We ran HSE06 on tetragonal LaCu2P2 in I4/mmm, no. 139 and found that its B0 is 102 GPa. When monoclinic PdAu2Sb4 in C2/m, no. 12 is calculated with r2SCAN, the B0 is 84 GPa. When SrLaZn2Ga2 in P-3m1 is calculated with PBEsol, the B0 is 50 GPa. We ran revPBE on YAP (yttrium orthoaluminate) and found that its B0 is 181 GPa. In experiments on it, the bulk modulus is 192 GPa (isothermal equation of state from diffraction to 8.8 GPa). When orthorhombic BaCa3Se4 in Cmmm, no. 65 is calculated with MACE-MPA-0 (machine-learned potential), the B0 is 44 GPa. We ran r2SCAN on tetragonal Ba2Pt4Ga3Sn in P-4m2, no. 115 and found that its B0 is 93 GPa. We ran r2SCAN on hexagonal Ba3MgSb2O9 in P63/mmc, no. 194 and found that its B0 is 111 GPa. When Mg9In2Sn in P4/mmm is calculated with r2SCAN, the B0 is 46 GPa.